At the r²SCAN+rVV10 level, NaTl2NpS4 in P2/m shows a mean Bader basin volume (Na) of 9.0 Å³, a mean Bader basin volume (Tl) of 29.2 Å³, a mean Bader basin volume (Np) of 18.5 Å³ and a mean Bader basin volume (S) of 29.2 Å³.
According to LDA, Ti5In4Ga in P4/mmm, No. 123 (+3% strain along [110], no Poisson relaxation) has a density of states within about 0.2 eV of the Fermi level of 0.905 states/eV per atom.
According to r²SCAN+rVV10, CoSn3Te in P21, No. 4 has a plasma frequency of 2.34 eV, a rms Fermi velocity of 3.41 ×10⁵ m/s, a resistivity times mean free path of 37.6 ×10⁻¹⁶ Ω m², a lowest plasma frequency of 1.10 eV, a highest plasma frequency of 3.42 eV and a resistivity times mean free path along best axis of 20.6 ×10⁻¹⁶ Ω m².
At the r²SCAN+rVV10 level, PdGeTeS2 in C2/m, No. 12 shows a calculated least direct gap with spin-orbit coupling of 1.09 eV.
According to r²SCAN+rVV10, LiBaSb in P63/mmc, No. 194 has a mean electron effective mass of 0.40 electron masses.
At the r²SCAN+SOC level, LiBrO3 in P21, No. 4 shows a valence spin splitting of 5 meV and a conduction spin splitting of 18 meV.
At the HSE06 level, MgCdTe2 in Amm2, No. 38 (under uniaxial strain of +3% in the [010] direction) shows a calculated smallest direct gap of 2.088 eV, a median energy of the optical transitions of 5.549 eV, an energy relative to the unstrained cell of 2.145 meV/atom and a uniaxial stress, positive in tension of 0.690 GPa.
At the r²SCAN+U level, Mn4(PO4)3 in Cc, No. 9 shows a volume of 12 Å³ per atom.
According to r2SCAN, Sc5Ir2Bi in I4/mcm has a net magnetic moment of 0.0 μB per atom.
According to r²SCAN+SOC, Ta2Pt3S8 in Pbam, No. 55 (remark: The undoped crystal's own electrons and holes change the coefficient by 10 μV/K or more up to 10¹⁸ per cm³ at 600 K and up to 10¹⁹ at 900 K, and the second set's often at heavier doping and lower temperature too. Those values, of which some even have their sign reversed, hang on the gap, and on giving electrons and holes the same relaxation time. r2SCAN usually makes a gap too narrow) has a undoped carriers of each sign (600 K) of 6.1e+16 per cm³ and a undoped carriers of each sign (900 K) of 1.7e+18 per cm³.
At the PET-OMat-S (machine-learned potential) level, full-Heusler MnCo2Si ((001) biaxial strain, ε = -1%) shows a lowest optical phonon at the zone centre (negative if imaginary) of 235.2 cm⁻¹.
According to r2SCAN, LaCrAl11 in C2/m, No. 12 has a shear modulus of 48.2 GPa, a Young's modulus of 121 GPa, a Poisson ratio of 0.26, a density of 3.60 g/cm³, a hydrostatic bulk modulus of 83.3 GPa and a universal anisotropy index of 0.31.
At the r²SCAN+rVV10 level, Fr5HF4 in I4/m, No. 87 shows a mean Bader basin volume (Fr) of 40.3 Å³, a mean Bader basin volume (H) of 16.7 Å³ and a mean Bader basin volume (F) of 17.7 Å³.
At the N12 level, Zr2Ru3Si in R-3m, No. 166 shows a volume of 16 Å³ per atom.
According to r2SCAN, Co3PtAl4 in P4/mmm, No. 123 has a states at Fermi level with spin-orbit coupling of 0.22 per eV per atom and a cohesive energy with spin-orbit coupling of 4.85 eV/atom.
At the r2SCAN level, KTlTiF6 in P312 shows an energy above hull of 50 meV/atom, a cohesive energy of 4.65 eV/atom, a density of 3.91 g/cm³ and a formation energy with spin-orbit coupling of -3.194 eV/atom.
At the r2SCAN level, MnPd4Al3 in R-3m, No. 166 shows a permittivity at 633 nm (ε1) of -5.9 and a permittivity at 633 nm (ε2) of 7.5.
When AgSbS2 (miargyrite, monoclinic, Cc) is measured, the band gap is 1.72 eV (powder, diffuse reflectance spectroscopy). At the HSE06+D3 level, AgSbS2 in Pnma, No. 62 shows a calculated band gap of 2.1 eV.
At the r²SCAN+U level, Li5VO4 in P-1 shows an energy above hull of 29 meV/atom and a density of 3.01 g/cm³.
According to r2SCAN, La8Ga2Ge in C2/m has a shear modulus of 12.3 GPa, a Young's modulus of 33.3 GPa, a Poisson ratio of 0.36, a density of 6.50 g/cm³, a hydrostatic bulk modulus of 38.1 GPa and a universal anisotropy index of 3.0.
According to HSE06, the (110) surface plane of CuAlSeS in Cc, No. 9 (S termination above Al, S and Al, from the bulk band edges) has a surface electron affinity of 3.5 eV.
At the r2SCAN level, Sc4Rh2Au in R-3m, No. 166 shows an interband ε2 (3 eV) of 9.5 and an interband ε2 (5 eV) of 11.
At the PBEsol level, LaZn4In in Cmmm shows a lowest optical phonon at the zone centre (negative if imaginary) of 56.86 cm⁻¹, an electron-phonon coupling constant λ of 0.311 and an electrons' mean free path at 300 K of 11.48 nm.
According to r2SCAN, YFeO3 in Imma, No. 74 has a formation energy of -2.7 eV per atom.